Simulation summary

trigonal GaBNP [No. 156], at a pressure of 6 GPa by hybrid DFT (HSE06) => calculated minimum direct band gap 1.584 eV
C2H4N4 [P21/c], at 1.5 GPa by evGW0@PBEsol => calculated minimum direct band gap 8.080 eV
hexagonal SrTl₂P₂ [No. 194] by DFT (LDA) => formation energy per atom -0.40 eV per atom
monoclinic Rb₃Ho₂SbTe₆ [No. 12] by hybrid DFT (HSE06) (remark: 4f levels left out) => calculated E_g 2.46 eV
tetragonal Sr₄As₂Te [No. 141], neutral vacancy on the arsenic sublattice, 28 atoms per supercell by DFT (r2SCAN) => avg. 1NN radial relaxation around the defect (+ outward, − inward) 0.038 Å, displacement d_max of the most displaced host atom 0.112 Å
trigonal CaPbVCl₆ [No. 163] by r2SCAN+U+rVV10 => magnitude of m_s(V) with SOC 2.49 μ_B
Al(111) coating on ScN(001) by r2SCAN+rVV10 (remark: this method failed its lab check) => W_sep 1.39 J/m2, work of adhesion (limited to the metal's work of cohesion) 1.39 J/m2, Young contact angle θ_Y 70 deg
TmZn [Pm-3m] by OFR2 => bulk modulus 76 GPa; vs experiment: bulk modulus 70.7 GPa (300 K)
LaAmI4 [C2/c] by r2SCAN+rVV10 => V_zz(La) -9.60 ×10²¹ V/m², La quadrupolar asymmetry parameter η_Q 0.50, magnitude of the La quadrupole coupling constant 47.8 MHz, max. NQR freq. (La) 9.98 MHz
tetragonal silver gallium telluride [No. 122], (1 1 0) slab by band alignment (HSE06, as a correction to r2SCAN+rVV10) => CBM energy above the H⁺/H₂ level at pH 7 (HSE06) 0.07 eV, HSE06 driving force for water oxidation at pH 7 0.09 eV, lesser of the H₂ and O₂ evolution margins in neutral water at the lowest-energy facet with the HSE06 hybrid functional 0.07 eV
C9H13Cl3N2O [P-1] by r2SCAN+rVV10 => V_zz(O) 11.6 ×10²¹ V/m², O quadrupolar asymmetry parameter η_Q 0.83, magnitude of the O quadrupole coupling constant 7.19 MHz, max. NQR freq. (O) 1.96 MHz
Si₀.₅Ge₀.₅/Ge(001) heterojunction with an interfacial Ge or Si atom replaced by C, 0.78·10¹⁴ at./cm² by DFT (r2SCAN) (remark: the alloy is an ordered stand-in) => E(impurity at interface) − E(impurity in bulk Ge) -0.17 eV, segregation energy from bulk Si₀.₅Ge₀.₅ -0.01 eV, change in the band offsets of Si₀.₅Ge₀.₅ relative to Ge 0.00 eV
Ag2GeS3 [Cmc21], F on S's site, site 8b at 0.16 0.2 0.39 by r2SCAN with HSE06 band edges => trap level E_t − E_v (+/−) 1.26 eV, trap depth E_c − E_t (+/−) 0.38 eV
triclinic PbC₄NH₅S₂ [No. 2], electrons as charge carriers by r2SCAN + SOC => max. power factor/τ (T = 300 K) 12 ×10¹⁰ W/(m K² s), max. power factor/τ (T = 600 K) 18 ×10¹⁰ W/(m K² s), max. power factor/τ (T = 900 K) 17 ×10¹⁰ W/(m K² s)
monoclinic SbAsSe₃ [No. 14] by r2SCAN+rVV10 => density 5.22 g/cm³, formation energy ΔE_cp relative to the most competing phases 18 meV per atom, E_coh 2.99 eV per atom
rock-salt RbCl [Fm-3m] by LAK (remark: without LO-TO splitting) => highest optical phonon frequency at Γ 132 cm⁻¹; vs experiment: RbCl (Fm-3m): highest zone-centre phonon 118 cm⁻¹ (film, far-infrared transmission)
tetragonal TiAl(110)/rock-salt MgO(100) stack by r2SCAN+rVV10 => minimum distance across the interface d_min 2.14 Å, interface dipole (ID) 1.82 eV
monoclinic Li₃Mn₅Cr₃O₁₆ [No. 8] by r2SCAN+U => volume 10.1 Å3/atom
Bi10Te3 [R-3m] by r2SCAN+rVV10 => Re ε_r at 633 nm wavelength 4.1, imaginary part of the dielectric function at 633 nm 50
monoclinic tetraarsenic tetrasulfide [No. 15], (1 0 0) slab by r2SCAN+rVV10 => surface energy per unit area 0.17 J/m2
tetragonal ZrNbSb [No. 139], (0 0 1) slab, 22.3 Å thick layer by mBEEF => vacuum work function 3.51 eV
gamma-Y2Si2O7 [P21/c], interstitial H by r2SCAN with HSE06 band edges => trap level E_t − E_v (+/−) 4.23 eV, trap depth E_c − E_t (+/−) 2.50 eV
tetragonal ScHf₂Zr₄Ti [No. 123] by DFT (r2SCAN) => Ti 3d electron count per atom (filled states) 2.7, occupied Ti 3d band center relative to the Fermi level -1.16 eV
orthorhombic lead sulfide [No. 62], temp. 300 K by r2SCAN+rVV10 => wavenumber below which modes carry 50% of the heat in a polycrystal with 100 nm grains 47 cm⁻¹, wavenumber below which modes carry 90% of the heat in a polycrystal with 100 nm grains 173 cm⁻¹
monoclinic ZnCd₂C₃N₆ [No. 12] by DFT (r2SCAN) => formation energy per atom -0.07 eV per atom
monoclinic ferric arsenate [No. 14], temp. 600 K by r2SCAN+U => phonon frequency at which cumulative κ_lat reaches 50% of the total 58 cm⁻¹, phonon frequency at which cumulative κ_lat reaches 90% of the total 203 cm⁻¹
tetragonal MgY₂In₉ [No. 123] by DFT (r2SCAN) => density of states N(E) averaged over approximately E_F ± 0.4 eV 0.422 states/eV per atom
Ho11In6Si4 [I4/mmm] by DFT (r2SCAN) => DOS at the Fermi level 0.45 per eV per atom
thortveitite-type manganese pyroarsenate by r2SCAN+U => second-order elastic constant C11 179 GPa, second-order elastic constant C12 75.0 GPa, second-order elastic constant C13 88.0 GPa, second-order elastic constant C22 149 GPa, second-order elastic constant C23 102 GPa, second-order elastic constant C33 170 GPa
rhombohedral Y₄Co₃TiO₁₄ [No. 166] by r2SCAN+U => calculated E_g 0.94 eV
Tl4La3CeSe8 [R-3m] by r2SCAN+rVV10 => electron effective mass m_n* (density of states) 7.1 m₀, electron effective density of states (Nc) at room temperature 4.7e+20 cm⁻³, splitting between the lowest CB and the next like-spin CB 0.00 eV, energy separation to the opposite-spin conduction band minimum 0.32 eV, m_dh* 16 m₀, valence-band effective DOS at room temperature 1.7e+21 cm⁻³
trigonal RbMo(SO₄)₂ [No. 147] by r2SCAN+U => saturation magnetization 0.20 T